DFT results

| formula | symmetry | system | method | V/N [Å3/atom] | measured |
|---|---|---|---|---|---|
| Sr2Pt4Sn3Si | P-4m2 | - | DFT-r2SCAN | 22.1 | - |
| ordered Ba0.5Sr2.5Au2Zn2As4 | C2/m | external pressure of 1.5 GPa | DFT-r2SCAN | 23.8 | - |
| Ba2InGeSe5 | Cmc21 | - | r2SCAN+rVV10 | 28.8 | - |
| Ga5AlP4As2 | Cm | - | DFT-r2SCAN | 21.1 | - |
| Sc3HfZn8 | P3m1 | - | DFT-r2SCAN | 16.4 | - |
| ordered Ga0.25Al0.75P0.75Sb0.25 | Cm | - | PET-OMat-S (machine-learned potential) | 23.0 | - |
| KSrBiBr6 | P312 | - | PET-OMAD-S (machine-learned potential) | 38.4 | - |
| LaFeO3 | R-3c | - | DFT-PBEsol | 11.3 | LaFeO3 (Pnma): volume 12.11 Å³/atom (diffraction) |
| Ni3AlTe2 | P63/mmc | - | r2SCAN+rVV10 | 18.0 | - |
| V12Al3As | Pmmm | - | DFT-r2SCAN | 13.7 | - |
| Sc5Ag4Ga | P4/mmm | - | DFT-r2SCAN | 19.7 | - |
| Li2RhGa | F-43m | - | optB88-vdW | 13.5 | volume 13.72 Å³/atom (diffraction) |
| Y2PdPt | P4/mmm | - | DFT-r2SCAN | 21.2 | - |
| BiCuOSe | P4/nmm | - | revPBE+D3 | 16.7 | - |
| Cr2Ta2C3 | C2/m | +1% biaxial strain in the (010) plane | r2SCAN+rVV10 | 10.9 | - |
| PbAuO2 | P-1 | - | DFT-r2SCAN | 17.3 | - |
| AgPdTi2F11 | C2/m | - | DFT-r2SCAN | 13.8 | - |
| Sr2FeTaO6 | P21/c | - | r2SCAN+U | 12.5 | volume 12.57 Å³/atom (diffraction) |
| Sc3Au2Zn2Sn2 | Cm | - | DFT-PBEsol | 19.1 | - |
| K4CeY3S8 | R-3m | - | r2SCAN+rVV10 | 26.1 | - |
| WAlO4 | Cmmm | (001) in-plane biaxial strain of -1% | DFT-r2SCAN | 9.8 | unstrained WAlO4 (C2/m): volume 9.78 Å³/atom (diffraction) |
| Sr2PbSnO | P4/mmm | - | BLYP | 28.7 | - |
| Sc2BAlN4 | P3m1 | - | LDA+SOC | 10.9 | - |
| Al2Te3 | I41md | - | DFT-HSE06 | 35.8 | - |